First-principles data

formula; symmetry; case; expt.; functional; result
Au2InTh; Fm-3m; -; -; r2SCAN meta-GGA; "shear modulus 21.4 GPa; Young's modulus 60.3 GPa; Poisson ratio 0.41; density 13.5 g/cm³; hydrostatic bulk modulus 111 GPa; universal anisotropy index 0.01"
Hf2InNi2Sb; I-42d; -; -; r2SCAN meta-GGA; "electron density of states mass 1.2 m_e; effective density of conduction states at 300 K 3.4e+19 per cm³; distance to the next conduction band 0.00 eV; hole mass 0.82 m_e; hole density of states mass 3.0 m_e; effective density of valence states at 300 K 1.3e+20 per cm³"
Cs3In2Sb3; Cmcm; -; -; r²SCAN+rVV10; "nearest neighbours (In–Sb) 2.91 Å; nearest neighbours (Cs–Sb) 3.50 Å"
Ba2O4Ti; P21/c; -; formation enthalpy -2243 kJ/mol; PET-OMat (a learned potential that was trained on PBE), at its own relaxed structure and not DFT's; formation energy -3.00 eV per atom
C2MgNa2O6; R-3; (01-12) slab, top layer O, then Na, from the bulk band edges; -; r2SCAN meta-GGA; surface ionization energy 6.27 eV
tetragonal scheelite BiO4V; -; T/K = 300; -; r2SCAN meta-GGA; "frequency below which heat is carried (50%) 128 cm-1; frequency below which heat is carried (90%) 377 cm-1"
GeSb2Sr5; Pnma; -; -; r²SCAN+rVV10; "shear modulus 21.2 GPa; Young's modulus 51.5 GPa; Poisson ratio 0.22; density 4.41 g/cm³; hydrostatic bulk modulus 28.8 GPa; universal anisotropy index 0.44"
Al4CuIr3; P4/mmm; -; -; OFR2; calculated band gap 0.00 eV